As measured, SmRh2Ge2 (CeAl2Ga2 type, I4/mmm, 10 atoms per cell) is found to have a volume of the unit cell of 175.3 Å³.
AlAs (F-43m, Z = 4) was studied experimentally, and its volume of the unit cell equals 181.5 Å³.
C5H8N10 (P21, Z = 2, 200 K, diffraction) was studied experimentally, and its volume of the unit cell equals 483.1 Å³.
HoOF (R-3m, hexagonal axes, Z = 6, powder X-ray diffraction) was studied experimentally, and its volume of the unit cell equals 237.2 Å³.
Sr(CoGe)2 (I4/mmm, 10 atoms per cell, powder XRD) was studied experimentally, and its volume of the unit cell equals 177 Å³.
C5H2Cl2NO (C2/c, 88 atoms per cell, 173 K, diffraction) was studied experimentally, and its volume of the unit cell equals 1194 Å³.
LaGa2 (P6/mmm, Z = 1, 293 K, diffraction) was studied experimentally, and its volume of the unit cell equals 71.16 Å³.
GaCuO2 (Pna21, Z = 4, 293 K, synchrotron powder X-ray diffraction) was studied experimentally, and its volume of the unit cell equals 190.4 Å³.
As measured, C4H2K3N4O3OsS (P-1, Z = 2, 293 K, diffraction) is found to have a volume of the unit cell of 565.7 Å³.
As measured, V4CoH4C4N2O10 (Cmcm, Z = 4, 163 K, diffraction) is found to have a volume of the unit cell of 1146 Å³.
FePd (L1_0, P4/mmm, 2 atoms per cell, small primitive tetragonal cell) was studied experimentally, and its volume of the unit cell equals 27.8 Å³.
HgTl2SiSe4 (tetragonal, I-42m, Z = 2) was studied experimentally, and its volume of the unit cell equals 428.4 Å³.
TiHgO3 (R-3c, hexagonal axes, 30 atoms per cell, X-ray diffraction) was studied experimentally, and its volume of the unit cell equals 340.8 Å³.
As measured, CeSb (NaCl type (B1), Fm-3m, 8 atoms per cell) is found to have a volume of the unit cell of 262.1 Å³.
As measured, La (fcc, Fm-3m, 4 atoms per cell, phase stable above 310 C) is found to have a volume of the unit cell of 148.9 Å³.
As measured, AgH8C3S3N5 (C2/c, Z = 8, 100 K, diffraction) is found to have a volume of the unit cell of 1932 Å³.
As measured, LiNiO2 (O3 layered, rhombohedral, R-3m, hexagonal axes, Z = 3) is found to have a volume of the unit cell of 102.7 Å³.
As measured, Zr5Sb3Zn (Hf5Sn3Cu type, P63/mcm, 18 atoms per cell) is found to have a volume of the unit cell of 368.9 Å³.
As measured, MgZrP2H8O12 (P-1, Z = 2, diffraction) is found to have a volume of the unit cell of 472.8 Å³.
As measured, TbH2SO5F (P21/c, 40 atoms per cell, 293 K, diffraction) is found to have a volume of the unit cell of 426.9 Å³.
NaFe3(OH)6(SO4)2 (natrojarosite, R-3m, hexagonal axes, 78 atoms per cell) was studied experimentally, and its volume of the unit cell equals 780.2 Å³.
As measured, AuSn (NiAs type, P63/mmc, Z = 2, 298 K) is found to have a volume of the unit cell of 89.34 Å³.
As measured, MgBe13 (NaZn13 type, Fm-3c, 112 atoms per cell) is found to have a volume of the unit cell of 1049 Å³.
TlBr (cubic, Pm-3m, Z = 1, 298 K, asymmetric X-ray film method) was studied experimentally, and its volume of the unit cell equals 63.32 Å³.
InBi (anti-PbO type, P4/nmm, 4 atoms per cell) was studied experimentally, and its volume of the unit cell equals 119.5 Å³.
As measured, RbGaH2 (Pnma, 16 atoms per cell, 298 K, neutron powder diffraction) is found to have a volume of the unit cell of 319.1 Å³.
As measured, C7H4F2N2 (P-1, Z = 2, 150 K, diffraction) is found to have a volume of the unit cell of 339.6 Å³.
Li2TeMoO6 (P21/c, Z = 4, 293 K, diffraction) was studied experimentally, and its volume of the unit cell equals 487 Å³.
TlP2HO7 (P21/c, 44 atoms per cell, 295 K, diffraction) was studied experimentally, and its volume of the unit cell equals 556.6 Å³.
As measured, Rb2PdF6 (Fm-3m, Z = 4, diffraction) is found to have a volume of the unit cell of 629.4 Å³.
Sm2O3 (D5_3 (bixbyite type), Ia-3, Z = 16, diffraction) was studied experimentally, and its volume of the unit cell equals 1284 Å³.
As measured, Gd3AuO6 (P-1, Z = 1, diffraction) is found to have a volume of the unit cell of 141.5 Å³.